DFT results

Formula, Symmetry, Case, Functional, Result, experiment
orthorhombic Ca6 Pd1 Pt2, Immm, -, r2SCAN, worst-axis ρ0λ 40.2 ×10⁻¹⁶ Ω m², -
triclinic C20H8CoN6S8, P-1, -, r²SCAN+rVV10, energy above the convex hull 363 meV per atom; cohesive energy (E_coh) 5.16 eV per atom; theoretical density 1.86 g/cc, -
orthorhombic Cd9 Pd4 Y11 (100), Cmmm, -, r2SCAN, surface energy γ 1.22 J/m2, -
tetragonal Al3 Ru2, I4/mmm, "[100], [001] shear strain component = +2.25%", HSE06, lowest zone-center optical phonon frequency (negative if imaginary) 148.2 cm⁻¹, -
triclinic As6 C1 Ca10 O27, P1, -, r2SCAN, energy above the convex hull 0.0 meV per atom; cohesive energy (E_coh) 5.29 eV per atom; theoretical density 3.69 g/cc, -
Y2NiAl3, P63/mmc, -, r2SCAN, E_form -0.56 eV per atom, -
hexagonal P1 Sb2 Zr6, P-62m, -, r2SCAN, electronic DOS at the Fermi energy 0.88 per eV per atom, -
monoclinic Cl4 In1 V1, C2/c, -, r²SCAN+U+rVV10 shifted to the HSE06 gap, static index of refraction (electronic only) 2.15; ion-clamped dielectric constant 4.64; index of refraction at 589 nm 2.11; Δn (long-wavelength limit) 0.359; birefringence at 589 nm 0.392; energy at which direct absorption first reaches 1 per micrometre 1.69 eV, -
monoclinic Ba2 In2 Sr3, C2/m, -, r2SCAN, C44 16.9 GPa; C55 7.2 GPa; C66 11.3 GPa; C15 -2.6 GPa; C25 -0.9 GPa; C35 3.9 GPa, -
monoclinic As1 La1 O3, P21/c, at T = 300 K, r2SCAN, κL along a 2.5 W m⁻¹ K⁻¹; b-direction phonon thermal conductivity kph 4.0 W m⁻¹ K⁻¹; κph ∥ c 4.4 W m⁻¹ K⁻¹, -
orthorhombic Al4 Ca1 Pt1, Cmcm, -, r2SCAN, unscreened free-electron (Drude) plasma energy 5.18 eV; lowest principal unscreened plasma frequency 3.61 eV; lowest bulk plasmon energy 15.29 eV; plasmonic figure of merit −ε′/ε″ at 633 nm 0.24; solar absorptance of an opaque sample 35 %; visible light transmittance of a 10 nm film 23 %, -
cubic Cd1 Sc2 Se4, Fd-3m, -, r²SCAN+rVV10 and r²SCAN, Fröhlich α (electrons) 0.676; stabilisation energy of the electron polaron 22 meV; electron polaron effective mass 0.26 m₀; Fröhlich α (holes) 1.14; hole polaron binding energy 37 meV; effective mass of the hole polaron 0.92 m₀, -
orthorhombic Al1 K2 Na1 P2, Ibam, -, r²SCAN+rVV10, average frequency weighted by the K partial VDOS 111 cm⁻¹; average frequency weighted by the Na partial VDOS 189 cm⁻¹; average frequency weighted by the Al partial VDOS 284 cm⁻¹; average frequency weighted by the P partial VDOS 230 cm⁻¹, -
rock-salt yttrium mononitride, -, +0.8% biaxial strain parallel to (110), HSE06, average volume per atom 14.7 A^3/atom, unstrained YN (Fm-3m): volume = 14.65 Å³/atom (diffraction)
orthorhombic Ir3 Mg1, Imm2, -, r2SCAN, DOS at the Fermi level (SOC included) 0.47 per eV per atom; cohesion energy calculated with SO coupling 5.49 eV per atom, -
cubic hafnium oxysulfide (HfOS), P213, -, r2SCAN, G-modulus 64.8 GPa; Young's modulus 170 GPa; Poisson ratio (ν) 0.31; theoretical density 8.21 g/cc; bulk modulus 151 GPa; universal elastic anisotropy (AU) 0.00, -